Simulation summary

Ba3As2P4O16 (#15), carbon at the oxygen position (C_O), site 8f at 0.16 0.43 0.34 by HSE06 -> transition level ε(-1/-2) measured from the VBM 4.03 eV, transition level ε(-1/-2) measured down from the CBM 2.14 eV
cadmium(II) selenide (#186) by r2SCAN+rVV10 -> average on-site harmonic force constant for cadmium 90 N/m, average on-site harmonic force constant for selenium 116 N/m
Sc7O2N5 (#71) by r2SCAN, from the optical spectrum -> free-carrier plasma frequency ω_p 4.80 eV
green phase BaSm2CuO5 by PBE+D3 (remark: of the electrons alone, at long wavelengths) -> optical index n 2.59, linear birefringence 0.544
Y2Ir2In3 (#12) by r²SCAN -> resistivity–mean free path product along the worst axis 24.1 ×10⁻¹⁶ Ω m²
ordered InTe0.5S0.5 (#160), isolated sheet, 3 layers by PET-MAD-S 1.6+D3(BJ) (machine-learned potential) -> cleavage energy 0.33 J/m²
Ag2CdGeTe4 (#82), at 300 K by r2SCAN+rVV10 -> third- to second-order force ratio F_3/F_2 in percent at classical thermal displacements 23, four-phonon scattering as a percentage of all scattering of heat-carrying phonons 31, wave-like tunneling share of κ_L in percent 12
Pt5Cu2Si (#55) by r²SCAN -> electric field gradient (EFG) V_zz at copper nuclei 1.44 ×10²¹ V/m², EFG asymmetry (Cu) 0.03, magnitude of e²qQ/h at the Cu site 7.67 MHz, highest ν_NQR(Cu) 3.84 MHz, electric field gradient (EFG) V_zz at silicon nuclei 2.88 ×10²¹ V/m², EFG asymmetry (Si) 0.48
praseodymium oxide bromide (#129), negative charge carriers (e⁻) by HSE06 -> maximum PF/τ at 300 K 33 ×10¹⁰ W/(m K² s), maximum PF/τ at 600 K 83 ×10¹⁰ W/(m K² s), maximum PF/τ at 900 K 120 ×10¹⁰ W/(m K² s)
BaCr6S8 (#148) by r²SCAN -> volume per atom 19.6 Å³ per atom
Ti2CuIn (I4/mmm) by r²SCAN -> shear modulus 57 GPa, tensile modulus 148 GPa
Bi2AsSe (#166) by r2SCAN+rVV10 -> density of states at the Fermi level 0.48 per eV per atom
IrAs3O9 (#2) by r²SCAN -> formation energy from the elements -1.08 eV/atom
AcGaWO6 (#149) by r2SCAN shifted to the HSE06 gap -> ordinary index n_o at 589 nm (E ⊥ c) 2.10, n (E ∥ c, λ = 589 nm) 2.07
Ni2NbSn (#225) by r²SCAN -> volume per atom 14.5 Å³ per atom; vs experiment: volume 14.58 Å³/atom (diffraction)
CaCo2Ge2 (I4/mmm), on the lattice of CaCo2Sn2 by r²SCAN -> magnetic moment per atom 0.25 μ_B/atom
Ca2Pd2Cu (#43) by HSE06 -> calculated energy band gap 0.00 eV
Mg2HgSe3 (#9) by r2SCAN+rVV10 -> bulk elastic modulus 51 GPa
KTmSe2 (#166) by HSE06 -> maximum local spin moment 1.956 Bohr magnetons
β-BaZn2As2, positive charge carriers (holes) by HSE06 + spin-orbit coupling -> absolute Seebeck coefficient S(T = 300 K) at doping level N = 1e+18 cm⁻³ 350 μV/K, absolute Seebeck coefficient S(T = 300 K) at doping level N = 1e+19 cm⁻³ 171 μV/K, absolute Seebeck coefficient S(T = 300 K) at doping level N = 1e+20 cm⁻³ 58 μV/K, absolute Seebeck coefficient S(T = 300 K) at doping level N = 1e+21 cm⁻³ 39 μV/K
Sr2Rh3Sb4 (#69) by r²SCAN -> ⟨q_Bader⟩(Sr) 1.41 e, ⟨q_Bader⟩(Rh) -0.67 e, ⟨q_Bader⟩(Sb) -0.20 e
SrAu2SnS4 (#23), (101) slab, terminated by half a plane of Au over S by r2SCAN+rVV10 -> average surface stress (f_xx + f_yy)/2 (positive in tension) -1.3 N/m
CaTi2O5 (#55), antisite calcium on the titanium sublattice (Ca_Ti), site 4h at 0.12 0.64 0.5 by r2SCAN with HSE06 band edges -> unpaired electron count at charge +4 2, unpaired electron count at charge +3 1, unpaired electron count at charge -1 1, unpaired electron count at charge -2 0.00
Th2Ag (I4/mcm), (101) surface, ending in Th over Ag by r²SCAN -> surface formation energy 1.26 J/m²
AgIn2SbTe2 (#119), positive charge carriers (holes) by HSE06 + spin-orbit coupling -> absolute Seebeck coefficient S(T = 600 K) at doping level N = 1e+18 cm⁻³ 205 μV/K, absolute Seebeck coefficient S(T = 600 K) at doping level N = 1e+19 cm⁻³ 319 μV/K, absolute Seebeck coefficient S(T = 600 K) at doping level N = 1e+20 cm⁻³ 156 μV/K, absolute Seebeck coefficient S(T = 600 K) at doping level N = 1e+21 cm⁻³ 52 μV/K
GaZr4S8 (#166) by r2SCAN+rVV10 -> ε_2^inter(0.5 eV) 12, ε_2^inter(0.75 eV) 4.7, ε_2^inter(1 eV) 2.6, ε_2^inter(1.25 eV) 2.8, ε_2^inter(1.5 eV) 3.0, ε_2^inter(2 eV) 3.6
Co3Pt2PdNi2 (#47), +1.2% uniaxial strain along [001] by GGA-PBEsol -> density of electronic states g(E) within roughly 0.2 eV on either side of the Fermi level 1.200 states/eV per atom, spin polarization P close to the Fermi level -66.84 %, maximum local spin moment 1.845 Bohr magnetons, strain-induced change in total energy 1.130 meV atom⁻¹, uniaxial stress σ (positive in tension) 2.457 GPa
BaPd2Si (#62) by r²SCAN -> electric field gradient (EFG) V_zz at barium nuclei -9.44 ×10²¹ V/m², EFG asymmetry (Ba) 0.17, magnitude of e²qQ/h at the Ba site 53.9 MHz, highest ν_NQR(Ba) 27.1 MHz, electric field gradient (EFG) V_zz at silicon nuclei -1.29 ×10²¹ V/m², EFG asymmetry (Si) 0.43
strontium zincate (#63) by GGA-PBEsol -> lowest q = 0 optical phonon frequency ν_opt (minus sign if imaginary) -28.82 cm⁻¹
Cd3TeS2 (#43) by r2SCAN+rVV10 -> ratio of bulk modulus to shear modulus 3.59, longitudinal speed of sound 3.78 km/s, shear wave velocity 1.70 km/s, average sound velocity 1.92 km/s, Debye temp. 188 K, minimum lattice thermal conductivity 0.43 W/(m K)
amorphous Al2O3-MgO-B2O3-SiO2 (27.2 mol% MgO, 12.8 mol% SiO2 and 11.2 mol% B2O3, balance Al2O3) by r2SCAN+rVV10 (remark: a learned potential made the glass) -> mean Z*_Al 2.71 e, mean Z*_B 2.13 e, mean Z*_Mg 2.07 e, mean Z*_O -1.76 e, mean Z*_Si 3.06 e
diamond cubic elemental silicon, silicon interstitial adjacent to a substitutional tin dopant (Si_i–Sn_Si) by HSE06 -> transition level ε(+2/0) measured from the VBM 0.74 eV, transition level ε(+2/0) measured down from the CBM 0.41 eV, transition level ε(0/-1) measured from the VBM 1.12 eV, transition level ε(0/-1) measured down from the CBM 0.02 eV